DFT results

* Cu1 Mn2 O4 in Fd3̄m, moments aligned ↑↑↓↓: MS2 density of states within about 0.4 eV of the Fermi level 0.312 states/eV per atom, largest spin moment on one atom 2.259 μB, energy relative to the parallel start 50.71 meV per Mn atom
* Al2 O3 in P1̄: DFT (r2SCAN) volume 9 Å³ per atom [observed: Al2 O3 (R-3c): volume 8.47 Å³/atom (diffraction)]
* Pd(001)/fluorite-structured CaF₂(110) interface: r2SCAN+rVV10 spacing 2.49 Å
* Ag1 O4 Sc1 Sn1 in I4̄: r2SCAN+D3(BJ) calculated band gap 1.7 eV
* B1 H2 Pd4 in Cmmm: DFT (r2SCAN) shear modulus 29 GPa, Young's modulus 81 GPa
* Co1 F6 Fr3 in P1̄: r2SCAN+U nearest neighbours (Co–F) 1.90 Å, nearest neighbours (Fr–F) 2.92 Å
* WO₃(001) on a Sr₃BiN(100) substrate: r2SCAN+rVV10 work of separation 2.03 J/m², shortest distance across 2.10 Å, interface dipole 4.85 eV
* Ga4AsP3 in P-43m, Ga 2p3/2 core level: hybrid DFT (HSE06) binding energy from the valence band top 1113.58 eV